{"compound": "monoclinic Li₂LuTe₄Y", "space_group": "P2/m", "method": "r2SCAN+rVV10", "bulk modulus B_0 [GPa]": 41}
{"compound": "rhombohedral AlCTi₂", "space_group": "R3̄m", "method": "r²SCAN", "real permittivity ε′ at 633 nm": 6.8, "Im(ε) at 633 nm": 21}
{"compound": "orthorhombic SeZn", "space_group": "Cmc2₁", "method": "GGA-PBEsol", "atomic volume [Å3/atom]": 22.4, "measured": "SeZn (F-43m): volume = 22.76 Å³/atom (diffraction)"}
{"compound": "RbNa2MoF6", "space_group": "Pnnm", "method": "r2SCAN+U", "Θ_CW [K]": -0.13}
{"compound": "h-BN", "space_group": "P63/mmc", "system": "As on N's site", "method": "DD-RSH-CAM", "remark": "further charges may be stable", "transition level ε(+2/+1) measured down from the CBM [eV]": 5.87, "transition level ε(+1/0) measured from the VBM [eV]": 1.21, "donor ionization energy (+1/0) [eV]": 5.52, "acceptor ionization energy (0/-1) [eV]": 5.80, "transition level ε(0/-1) measured down from the CBM [eV]": 0.93}
{"compound": "trigonal GaInMn₆Zr₄", "space_group": "P3̄m1", "system": "double counting: fixed, bands: r2scan, kelvin: 600", "method": "r2SCAN+DMFT at 600 K with a fixed double counting", "minimum of the magnetic-ion character at the VBM and at the CBM (DMFT, 0 if gapless or if the gap is set by a wide band) [%]": 0.00}
{"compound": "zircon-type O₄TmV", "method": "r²SCAN", "average Bader charge of Tm [e]": 2.28, "average Bader charge of V [e]": 2.27, "average Bader charge of O [e]": -1.14}
{"compound": "trigonal AsN₂Pa₂", "space_group": "P3̄m1", "method": "r²SCAN", "Pa 6d projected DOS at the Fermi level (states/eV per Pa atom)": 0.17, "Pa 5f projected DOS at the Fermi level (states/eV per Pa atom)": 0.67, "As 4s projected DOS at the Fermi level (states/eV per As atom)": 0.002, "As 4p projected DOS at the Fermi level (states/eV per As atom)": 0.021, "N 2p projected DOS at the Fermi level (states/eV per N atom)": 0.020}
{"compound": "tetragonal CuNi₃Pt₄", "space_group": "P4/mmm", "system": "external pressure of 5 GPa", "method": "PBEsol+DMFT", "highest long-lived on-site d-electron moment in the paramagnetic (PM) phase [μ_B]": 0.318, "largest instantaneous d-shell moment m_inst [μ_B]": 1.059, "quasiparticle mass renormalization": 1.503}
{"compound": "monoclinic CeNa₂Pb₃Se₆", "space_group": "C2/m", "method": "r2SCAN+SOC", "spin splitting ΔE_VB [meV]": 0.00, "VB spin-splitting coefficient α [eV Å]": 0.00, "CB spin splitting [meV]": 0.00, "spin-splitting strength α in the conduction band [eV Å]": 0.00}
{"compound": "PtZn", "space_group": "P4/nmm", "method": "PET-MAD-S 1.6 (machine-learned potential)", "E_form [eV/atom]": -0.39}
{"compound": "tetragonal Cu₃RhSb₄Sr₂", "space_group": "P4̄m2", "method": "r²SCAN", "plasma energy [eV]": 3.70, "√⟨v_F²⟩ [×10⁵ m/s]": 5.70, "figure of merit ρ_0λ [×10⁻¹⁶ Ω m²]": 22.7, "ω_p,min [eV]": 2.20, "ħω_p (max) [eV]": 4.26, "resistivity–mean free path product along the best axis [×10⁻¹⁶ Ω m²]": 17.7}
{"compound": "C10H14Cl3NO5", "space_group": "P21", "method": "r2SCAN+rVV10 shifted to the HSE06 gap", "direct absorption onset at α = 1 μm⁻¹ [eV]": 4.91, "calculated energy difference ΔE (absorption onset minus band gap) [eV]": 0.02, "direct absorption onset at α = 10 μm⁻¹ [eV]": 5.33, "direct-transition absorption coefficient α(589 nm) [per μm]": 0.00, "ideal solar cell efficiency for a 0.5 μm thick absorber with direct absorption only [%]": 0.0}
{"compound": "trigonal Co₂Zn", "space_group": "P3̄m1", "method": "r²SCAN", "E_form [eV/atom]": 0.03}
{"compound": "Ag3ZnGaAl", "space_group": "P21/m", "method": "r²SCAN", "4p-projected electron count per Ga site in the occupied bands": 2.4, "normalized first moment of the occupied Ga 4p projected density of states about E_F [eV]": -4.30, "3p-projected electron count per Al site in the occupied bands": 2.4, "normalized first moment of the occupied Al 3p projected density of states about E_F [eV]": -4.16}
{"compound": "tetragonal As₂CaCo₂", "space_group": "I4/mmm", "system": "(101)-oriented surface, terminated by As over Co", "method": "r²SCAN", "specific surface energy [J/m^2]": 1.08}
{"compound": "β-CrPO4", "space_group": "Cmcm", "method": "r2SCAN+U", "rms displacement of Cr along the a axis at 298 K [Å]": 0.057, "b-axis RMS displacement of Cr at 298 K [Å]": 0.058, "rms thermal displacement of Cr atoms parallel to c at 298 K [Å]": 0.056, "rms displacement of P along the a axis at 298 K [Å]": 0.051, "b-axis RMS displacement of P at 298 K [Å]": 0.054, "rms thermal displacement of P atoms parallel to c at 298 K [Å]": 0.061}
{"compound": "rhombohedral AsPSnZn", "space_group": "R3m", "system": "for T = 600 K", "method": "r²SCAN", "lattice thermal conductivity κ_L [W m⁻¹ K⁻¹]": 8.8, "isotope-pure lattice thermal conductivity (LTC) [W m⁻¹ K⁻¹]": 9.0, "lattice thermal conductivity at a grain size of 100 nm [W m⁻¹ K⁻¹]": 4.4, "phononic thermal diffusivity [mm²/s]": 5.2, "isochoric volumetric heat capacity [MJ/(m³ K)]": 1.69, "anharmonic phonon linewidth as a percentage of phonon frequency (weighted by heat capacity)": 2.1}
{"compound": "orthorhombic CFe₄Ge₂Mn₂", "space_group": "Fmmm", "method": "r²SCAN", "D_calc [g/cc]": 7.48, "bulk modulus (K) [GPa]": 138}
{"compound": "monoclinic AuBaMg₁₁", "space_group": "C2/m", "method": "r²SCAN", "plasma energy [eV]": 4.12, "√⟨v_F²⟩ [×10⁵ m/s]": 5.93, "figure of merit ρ_0λ [×10⁻¹⁶ Ω m²]": 19.0, "ω_p,min [eV]": 3.79, "ħω_p (max) [eV]": 4.64, "resistivity–mean free path product along the best axis [×10⁻¹⁶ Ω m²]": 16.3}
{"compound": "tetragonal FeGa₅Rh₄", "space_group": "P4/mmm", "method": "r²SCAN", "mean Bader basin volume V_Bader of Fe [Å3]": 12.3, "mean Bader basin volume V_Bader of Rh [Å3]": 16.2, "mean Bader basin volume V_Bader of Ga [Å3]": 11.3}
{"compound": "cubic SrTiO₃ (100) covered by tetragonal CoPt (001)", "method": "r2SCAN+rVV10", "remark": "this method failed a lab check: work of separation", "work of separation W_sep [J/m^2]": 2.90}
{"compound": "orthorhombic Al₂B₂Fe₃", "space_group": "Cmmm", "method": "r²SCAN", "remark": "the magnetic order is undecided", "max. atomic moment [μ_B]": 1.78, "saturation magnetization [T]": 0.00, "spin polarization ratio at the Fermi energy (absolute value) [%]": 0.00, "energetic preference for ferromagnetism over the lowest-lying alternative ordering [meV per magnetic atom]": -1}
{"compound": "MgZn5S4Te2", "space_group": "Cm", "method": "DD-r2SCANH+SOC", "calculated electronic band gap [eV]": 2.22}